Calculated properties

According to HSE06@PBE, rocksalt RbH (Fm-3m, No. 225) has a calculated band gap of 3.87 eV. Experimentally, RbH (Fm-3m) has an optical gap of 4.91 eV (at an unstated temperature, by optical transmission).